First-principles data

Calculations on FeCo7 (No. 47) with DFT (r2SCAN) yield an elastic modulus c11 of 372 GPa, an elastic modulus c12 of 183 GPa, an elastic modulus c13 of 71.3 GPa, an elastic modulus c22 of 263 GPa, an elastic modulus c23 of 176 GPa and an elastic modulus c33 of 372 GPa.
Calculations on TeO3 (No. 182) with DFT (r2SCAN) yield a band center of the strongest IR absorption of 698 cm^-1, a band strength A of the most intense IR absorption of 1090 km/mol, a total IR intensity of 3594 km/mol and a largest ωLO among the polar modes of 832 cm^-1.
Calculations on LiCuO (No. 139) (temperature: 300, mass of: Li, mass: 23.0) with Boltzmann equation in r2SCAN, with Li's mass set to 23 yield an average lattice thermal conductivity at room temperature (BTE, r2SCAN) with the atomic mass of one element changed of 6.15 W/m·K, a largest principal value of the r2SCAN BTE lattice thermal conductivity tensor at room temperature with the mass of one element artificially altered of 6.25 W/m·K, a lattice thermal conductivity along the least conductive direction at room temperature (BTE, r2SCAN, one element's atomic mass modified) of 6.11 W/m·K, a κL,max/κL,min at room temperature (r²SCAN, BTE, mass of one element modified) of 1.02, a direction-averaged κL at room temperature without isotope scattering (r2SCAN phonon BTE, modified atomic mass for one element) of 6.27 W/m·K and an average frequency-normalised phonon broadening at room temperature from Boltzmann transport in r2SCAN with a modified mass for one element of 1.96 %.
With r2SCAN+rVV10, we obtain for C22H18O6 (No. 5) a mean atomic volume of 9.0 Å³ per atom. Measurements on it find a volume of 9.53 Å³/atom (110 K, diffraction).
With hybrid DFT (HSE06), we obtain for Ba2CaIn2O6 (No. 139) a calculated min. direct gap of 3.10 eV and a calculated band gap with SOC of 2.29 eV.
With DFT (r2SCAN), we obtain for VNi6Ge (No. 123) an EFG Vzz (V) of 1.11 ×10²¹ V/m², a V-site field-gradient asymmetry parameter of 0.00, a magnitude of the V quadrupole coupling constant of 1.39 MHz, a highest nuclear quadrupole resonance frequency of vanadium of 0.298 MHz, an EFG Vzz (Ge) of 0.97 ×10²¹ V/m² and a Ge-site field-gradient asymmetry parameter of 0.00.
With DFT (r2SCAN), we obtain for Mg4ZnS2Se3 (Imm2) a calculated lowest direct band-gap energy E_dir of 3.194 eV.
Calculations on P on C's site in 24R-SiC (R3m) (site 3a at 0 0 0.11, in the growth that favours it most) with r2SCAN with HSE06 band edges yield a ΔHf (EF = E_VBM + Eg/2) of 1.23 eV.
Calculations on Zn2Sn (No. 44) with DFT (r2SCAN) yield a 3d orbital population per Zn atom (occupied states) of 10, a DOS-weighted average of E − EF over occupied Zn 3d states of -7.88 eV, a 5s orbital population per Sn atom (occupied states) of 1.8, a DOS-weighted average of E − EF over occupied Sn 5s states of -7.15 eV, a 5p orbital population per Sn atom (occupied states) of 3.3 and a DOS-weighted average of E − EF over occupied Sn 5p states of -3.00 eV.
With DFT (r2SCAN), we obtain for ScZrAg6 (No. 12) an EFG Vzz (Sc) of 2.13 ×10²¹ V/m², a Sc-site field-gradient asymmetry parameter of 0.04, a magnitude of the Sc quadrupole coupling constant of 11.3 MHz, a highest nuclear quadrupole resonance frequency of scandium of 2.43 MHz, an EFG Vzz (Zr) of 5.53 ×10²¹ V/m² and a Zr-site field-gradient asymmetry parameter of 0.06.
With DFT (r2SCAN), we obtain for the (101) surface of SrFe2As2 (I4/mmm) (ending in half a plane of Sr over Fe) a WF of 2.87 eV.
With r2SCAN+U+rVV10 shifted to the HSE06 gap, we obtain for TlIn2TiBr6 (P-1) a calculated offset of the absorption onset above the band gap of 0.24 eV, a direct-transition absorption onset at α = 10 × 10⁴ cm⁻¹ of 3.56 eV, an α_dir(589 nm) of 0.00 per μm and a limiting efficiency of a 0.5-micrometre-thick solar cell based on the direct absorption spectrum of 10.2 %.
Calculations on K2Cr3As3 (Amm2) with DFT (r2SCAN) yield a magnetic moment per atom of 0.33 μB per atom.
Calculations on NiRhBi4 (P2/m) with r2SCAN+rVV10 yield a mean atomic volume of 24.1 Å³ per atom.
Calculations on La3InGa2 (No. 123) with DFT (r2SCAN) yield a magnitude of the Ga quadrupole coupling constant of 0.811 MHz and a highest nuclear quadrupole resonance frequency of gallium of 0.405 MHz.
Calculations on Np(PO4)F (No. 12) with DFT (r2SCAN) yield an energy above hull (E_hull) of 0.0 meV per atom, a cohesive energy per atom of 6.02 eV/atom, a ρ of 5.93 g/cc and a formation enthalpy with spin-orbit coupling of -3.160 eV/atom.
Calculations on Ag2NaInBr4 (No. 10) (constrained to the K2NaInBr4 lattice) with r2SCAN+SOC yield a calculated E_gap of 2.34 eV.
Calculations on the Zr 3d photoelectron line of Hf3ZrO8 (No. 121) (reference: zirconium, in space group 194) with DFT (r2SCAN) yield an electron binding energy with the valence band edge Ev taken as zero of 179.51 eV, a core-level shift (CLS) of 0.71 eV, a core-level shift in the initial-state approximation of -1.38 eV and a BE shift due to core-hole screening of 2.09 eV.
Calculations on TiTa3Nb4 (No. 123) with DFT (r2SCAN) yield an interband part of Im ε(ω) at a photon energy of 3 eV of 18 and an interband part of Im ε(ω) at a photon energy of 5 eV of 20.
With DFT (r2SCAN), we obtain for Ca2Rh3Ge (No. 166) an elastic modulus c11 of 208 GPa, an elastic modulus c12 of 74.4 GPa, an elastic modulus c13 of 85.5 GPa, an elastic modulus c33 of 214 GPa, an elastic modulus c44 of 38.7 GPa and an elastic modulus c14 of 8.6 GPa.
Calculations on Pb4Sn4SeTe7 (R3m) (at 3 GPa) with MACE-MPA-0 (machine-learned potential) yield a mean atomic volume of 31.2 Å³ per atom.
Calculations on MnPaPu2O8 (No. 35) with r2SCAN+U yield a magnetic moment per atom of 1.00 μB per atom.
With r2SCAN+rVV10, we obtain for rock-salt EuTe a μ0M of 1.18 T and a DOS spin polarization at EF of 99 %.
With DFT (r2SCAN), we obtain for K2Tl2MnO6 (No. 12) a spacing between the uppermost valence band and the next one of like spin of 0.00 eV.